We ran DFT (PBE) on orthorhombic GeSiO4 (Cmmm) (+0.75% biaxial strain in the (001) plane) and found that its minimum optical phonon frequency ω_min at the Γ point (imaginary modes negative) is 182.1 cm⁻¹.

When KNi4Sb2 (R-3m) (compare: mixture) is calculated with PBEsol against the same mixture, the PBEsol decomposition energy ΔE_decomp (compound minus competing-phase mixture) is -22 meV atom⁻¹.

When Ir2Sb (Fm-3m) is calculated with DFT (PBE), the minimum optical phonon frequency ω_min at the Γ point (imaginary modes negative) is 146.8 cm⁻¹.

When tetragonal Sc2MgZrAs4 (I4/mmm) (pH: 7) is calculated with a Pourbaix diagram (r2SCAN, with tabulated energies of ions and oxides), the Pourbaix decomposition energy at pH 7 and 0 V is 1.53 eV atom⁻¹, the mole fraction of constituent elements other than O and H leached or evolved as gas at 0 V, pH 7 is 12 % and the V(O-containing solid products)/V(parent) at pH 7, E = 0 V is 0.6.

We ran DFT (PBEsol) on cubic K3AgBr4 (Pm-3m) and found that its average electronic part of the relative permittivity is 3.464, its static refractive index n(0) averaged over directions is 1.861 and its Δn (ne − no) is 0.000.

We ran PBE+D3 on rock-salt cesium fluoride (Fm-3m) and found that its volume per atom is 29 Å³/atom. When CsF (Fm-3m) is measured, the volume is 27.11 Å³/atom (diffraction).

We ran r2SCAN+rVV10 on orthorhombic Cs2Se3 (Cmc2_1) and found that its E_form is -1.0 eV atom⁻¹.

We ran MACE-MPA-0 (machine-learned potential) on trigonal HfWCN (P3m1) and found that its minimum optical phonon frequency ω_min at the Γ point (imaginary modes negative) is 88.08 cm⁻¹.

When cubic KCuNiF6 (F-43m) is calculated with r2SCAN+U, the calculated density is 3.93 g/cm^3.

When tetragonal EuRe4B4 (P4_2/n) is calculated with DFT (r2SCAN), the E_form is -0.3 eV atom⁻¹.

When tetragonal LaNi4Sn2 (I4/mcm) is calculated with DFT (r2SCAN), the volume per atom is 17 Å³/atom.

When chalcopyrite silver aluminium sulfide (I-42d) is calculated with HSE06+D3, the net spin moment is 0.0 μ_B/atom.

We ran DFT (r2SCAN) on cubic NaBaH3 (Pm-3m) and found that its calculated density is 3.54 g/cm^3, its ΔE vs. competing phases is 31 meV atom⁻¹ and its atomization energy per atom is 2.49 eV atom⁻¹.

We ran PET-OMat-S (machine-learned potential) on monoclinic Zr2NbHfSi4 (Pm) and found that its minimum optical phonon frequency ω_min at the Γ point (imaginary modes negative) is 126.8 cm⁻¹.

When hexagonal Zr5Ge3B (P6_3/mcm) is calculated with a learned potential, quasi-harmonic to first order, on a structure that the potential relaxed and DFT didn't, the direction-averaged linear CTE at 300 K (MLIP) is 7.7 ×10⁻⁶ K⁻¹, the mean linear thermal expansion coefficient from 300 to 1000 K predicted by a machine-learning potential is 8.2 ×10⁻⁶ K⁻¹, the Grüneisen parameter γ at 300 K (MLIP) is 1.53, the (∂P/∂T)_V at 300 K from a machine-learned interatomic potential is 3.23 MPa/K, the MLIP-predicted coefficient of thermal expansion αa at 300 K is 6.3 ×10⁻⁶ K⁻¹ and the coefficient of thermal expansion in the b direction at 300 K calculated with a machine learning interatomic potential is 6.3 ×10⁻⁶ K⁻¹.

We ran rev-vdW-DF2 on LiBiO3 (R3c) and found that its E_form is -1.3 eV atom⁻¹.